Computed values

Compound, Symmetry, Functional, Remark, Result, experimental value
Cs2U3ReO12, #166, r2SCAN+U, -, E_above_hull 40 meV per atom; ρ 6.68 g/cm³, -
KTcCl5, #2, r2SCAN+rVV10, -, E_above_hull 51 meV per atom; atomization energy per atom 3.44 eV/atom; ρ 2.96 g/cm³, -
C21H14IN, #2, r2SCAN+rVV10, -, E_above_hull 247 meV per atom; atomization energy per atom 5.35 eV/atom; ρ 1.72 g/cm³; energy of formation including the spin-orbit interaction 0.080 eV/atom, -
CeAgH2Br8, P-1, r2SCAN+rVV10, -, E_above_hull 30 meV per atom; atomization energy per atom 2.87 eV/atom; ρ 4.31 g/cm³, -
SnSbO2Br, #63, r2SCAN, -, E_above_hull 81 meV per atom; atomization energy per atom 3.79 eV/atom; ρ 6.07 g/cm³; energy of formation including the spin-orbit interaction -1.208 eV/atom, -
KV5S8, Cm, r2SCAN, -, E_above_hull 0.0 meV per atom; atomization energy per atom 4.71 eV/atom; ρ 3.57 g/cm³, -
BaAu2O4, #88, r2SCAN, -, E_above_hull 0.0 meV per atom; atomization energy per atom 4.11 eV/atom; ρ 9.19 g/cm³; energy of formation including the spin-orbit interaction -1.244 eV/atom, -
Tl2NiCl2F2, C2/m, r2SCAN+U+rVV10, -, E_above_hull 45 meV per atom; ρ 6.56 g/cm³; energy of formation including the spin-orbit interaction -1.548 eV/atom, -
C15H12ClNO2, #5, r2SCAN+rVV10, -, E_above_hull 248 meV per atom; atomization energy per atom 5.15 eV/atom; ρ 1.46 g/cm³, -
NiCoCr4S8, #216, r2SCAN, -, E_above_hull 2 meV per atom; atomization energy per atom 4.27 eV/atom; ρ 4.00 g/cm³, -
LaCeAsO2, I4mm, r2SCAN, "One compound that might be among its lowest competing phases, Ce16O27 (from the Materials Project, space group P1, with 86 atoms in its primitive cell), went uncalculated, so the energy above the hull may be too low", E_above_hull 25 meV per atom, -
NbTeSeI2, #12, r2SCAN+rVV10, -, E_above_hull 15 meV per atom; atomization energy per atom 3.56 eV/atom; ρ 5.80 g/cm³; energy of formation including the spin-orbit interaction -0.573 eV/atom, -
C6H7ClN2O2, #2, r2SCAN+rVV10, -, E_above_hull 160 meV per atom; atomization energy per atom 4.82 eV/atom; ρ 1.58 g/cm³, -
NaAl(SO4)2, #12, r2SCAN, -, E_above_hull 0.0 meV per atom; atomization energy per atom 4.79 eV/atom; ρ 2.89 g/cm³, density = 2.85 g/cm³ (monoclinic)
Pb4Bi2Te2Se5, #166, r2SCAN+rVV10, -, E_above_hull 0.0 meV per atom; atomization energy per atom 3.32 eV/atom; ρ 7.93 g/cm³; energy of formation including the spin-orbit interaction -0.447 eV/atom, -
K3Pr3ZrS8, R-3m, r2SCAN+rVV10, 4f levels left out, E_above_hull 30 meV per atom; ρ 3.43 g/cm³, -
Li2MnI4, #121, r2SCAN+U+rVV10, -, E_above_hull 53 meV per atom; ρ 3.88 g/cm³; energy of formation including the spin-orbit interaction -1.075 eV/atom, -
Bi2Te2O7, #12, r2SCAN, -, E_above_hull 52 meV per atom; atomization energy per atom 3.81 eV/atom; ρ 7.04 g/cm³; energy of formation including the spin-orbit interaction -1.082 eV/atom, -
La2H2TeSe, #164, r2SCAN, -, E_above_hull 10 meV per atom; atomization energy per atom 4.50 eV/atom; ρ 6.29 g/cm³; energy of formation including the spin-orbit interaction -1.612 eV/atom, -
BiO2, #26, r2SCAN, -, E_above_hull 136 meV per atom; atomization energy per atom 3.62 eV/atom; ρ 7.60 g/cm³; energy of formation including the spin-orbit interaction -0.809 eV/atom, -
B6O, Cmcm, r2SCAN, -, E_above_hull 0.0 meV per atom; atomization energy per atom 6.47 eV/atom; ρ 2.63 g/cm³, "B6O (B4C type, R-3m): density = 2.65 g/cm³ (powder, calculated from cell for B12O2, X-ray density)"
Na6ZnSi2, #12, r2SCAN, -, E_above_hull 15 meV per atom; atomization energy per atom 1.96 eV/atom; ρ 1.97 g/cm³, -
β-K2Hg3Ge2S8, -, r2SCAN+rVV10, -, E_above_hull 0.0 meV per atom; atomization energy per atom 3.11 eV/atom; ρ 4.68 g/cm³; energy of formation including the spin-orbit interaction -0.660 eV/atom, "K2Hg3Ge2S8 (α, orthorhombic, Aea2): density = 4.674 g/cm³ (from X-ray cell)"
La2NiScO6, #14, r2SCAN+U, -, E_above_hull 39 meV per atom; ρ 6.41 g/cm³, -